DFT results

Ga2ZnRuSc4 in R-3m
functional: r²SCAN
resistivity rise at 300 K: 0.36 % per K
resistivity at 77 K: 6.1 μΩ cm
resistivity of 8nm wire along best of three axes at 300 K: 63 μΩ cm
current weighted mean free path at 300 K: 6.2 nm
Drude lifetime at 300 K: 15 fs
electronic thermal conductivity by Wiedemann Franz at 300 K: 19 W/(m K)

zinc arsenate in P21/c, point defect Zn_As, growth conditions giving the lowest defect formation energy
functional: r²SCAN with HSE06 band edges
formation energy with Fermi level in mid gap: 5.64 eV

GaTa3C2(10-11) slab in P63/mmc, Ga (out of GaC) termination above Ta, Ta, C (out of GaC), Ta, C, GaC and Ta and, on the other side, Ta termination above C, Ga (out of GaC), Ta, Ta, Ta, C (out of GaC) and C
functional: r²SCAN
mean surface energy: 2.39 J/m²
mean tensile surface stress averaged over directions: 3.0 N/m

ZnSr2AsN in P21/m
functional: r²SCAN
rms displacement at 298 K (As, a): 0.092 Å
rms displacement at 298 K (As, b): 0.081 Å
rms displacement at 298 K (As, c): 0.109 Å
rms displacement at 298 K (N, a): 0.086 Å
rms displacement at 298 K (N, b): 0.096 Å
rms displacement at 298 K (N, c): 0.106 Å

CoAgCsCl4 in P21/m
functional: HSE
sizes of the largest moments within atomic spheres (Co): 2.57 μB

Au3K2RbP2 in R-3m
functional: AFQMC on cohesion (with the RPA's size correction)
cohesive energy by AFQMC: 3.006 eV per atom
share of the cohesive energy that comes from correlation: 56 %

Hf2Mg2BaO7 in I4/mmm, negative charge carriers (e⁻)
functional: HSE06 + spin-orbit coupling
highest power factor over relaxation time (300 K): 8.7 ×10¹⁰ W/(m K² s)
highest power factor over relaxation time (600 K): 21 ×10¹⁰ W/(m K² s)
highest power factor over relaxation time (900 K): 43 ×10¹⁰ W/(m K² s)

Heusler SnCuNi2(111) slab, a half layer of Cu termination above Ni
functional: r²SCAN
tensile surface stress averaged over directions: 0.2 N/m

uranyl metaborate in C2/c, 300 K
functional: r²SCAN+rVV10
cubic forces at classical thermal displacements percent of harmonic: 16

FeCo2Si in Fm-3m, -3.6% [001] uniaxial strain
functional: HSEsol
density of states within about 0.2 eV of the Fermi level: 0.112 states/eV per atom
spin polarisation near the Fermi level: 100 %
largest spin moment on one atom: 3.282 μB
energy relative to the unstrained cell: 12.77 meV/atom
uniaxial stress, positive in tension: -9.883 GPa
experiment: unstrained FeCo2Si (L2_1 full Heusler, Fm-3m): ordered moment 2.6 μB (for Fe, 300 K, XMCD at L2)

R-3m RbLuO2(10-14) on P63mc CdSe(11-20)
functional: r²SCAN+rVV10
work of separation: 0.583 J/m²
shortest distance across: 2.19 Å
interface dipole: -1.64 eV

SrYF5 in C2/c, Y vacancy, in the growth that favours it most
functional: r²SCAN with HSE06 band edges
formation energy with Fermi level in mid gap: -2.02 eV